Ge2S3 (R-3, No. 148), uniaxial [0001] strain of +2%, laterally clamped; GAM; theoretical band-gap energy: 0.50 eV
Ba3Sr6In (P21/m, No. 11); r2SCAN meta-GGA; formation enthalpy: -0.07 eV per atom
TaSn3S5TeSe2 (Pm); r2SCAN meta-GGA (remark: doubtful: it includes the strain energy of another functional's geometry); mixing energy relative to TaSn3S5Se3 and TaSn3S5Te3 in the Pm structure: 6.705 meV per atom
(110)-oriented pseudobrookite Sc2TiO5 surface; r2SCAN meta-GGA; E_vac − E_VBM: 6.44 eV
amorphous Zn0.32Al0.31In0.28Sn0.09O1.385; r²SCAN+rVV10 (remark: a learned potential made the glass); ion-clamped dielectric constant: 3.72; static dielectric constant: 12.6
Ti2TlC (P63/mmc, No. 194), p-type carriers; HSE06 + spin-orbit coupling; Seebeck coefficient at room temperature and a carrier concentration of 1e+18 cm⁻³: 9 uV/K; Seebeck coefficient at room temperature and a carrier concentration of 1e+19 cm⁻³: 9 uV/K; Seebeck coefficient at room temperature and a carrier concentration of 1e+20 cm⁻³: 9 uV/K; Seebeck coefficient at room temperature and a carrier concentration of 1e+21 cm⁻³: 9 uV/K
AcFe2RhO6(O2) (P2/m); r²SCAN+U; average spin moment ms per Fe site including the moments it induces: 4 μ_B
Zr3PtNiAuZn3 (P3, No. 143), neutral Au on the Zr site (Au_Zr), pure-element reservoirs, 27-atom supercell; MS0 (remark: doubtful: it includes the strain energy of another functional's geometry); formation energy E_f: 1.91 eV
RbZn2(BO3)Br2 (R32, No. 155); r2SCAN meta-GGA; theoretical minimum direct band gap: 4.49 eV [measured: optical gap = 5.79 eV (UV absorption edge)]
zinc-blende Si0.5Ge0.5 (F-43m, No. 216), P substituting for Si adjacent to B substituting for Ge (P_Si–B_Ge), modeled as an ordered alloy; HSE06 hybrid DFT (remark: P_Si(+1) can rearrange into a lower defect); Eb for p-type limit, EF = Ev (positive if bound): 0.23 eV; Eb for EF = Ev + Eg/2 (positive if bound): 0.23 eV; Eb for n-type limit, EF = Ec (positive if bound): 0.23 eV; Eb for neutral defects (positive if bound): 1.32 eV
InAl2N3 (Imm2, No. 44); GGA-PBEsol; frequency of the lowest Γ-point optical mode (negative values denote imaginary frequencies): 162.6 cm-1; direction-averaged lattice contribution to the thermal conductivity at room temperature: 80.12 W m⁻¹ K⁻¹; average lattice thermal conductivity of the isotopically pure crystal at room temperature: 80.49 W m⁻¹ K⁻¹
VW2B2 (P4/mbm, No. 127); r2SCAN meta-GGA; CIE 1976 lightness: 80; a*: -2; CIELAB b* (+ yellow, − blue): 4; C*: 4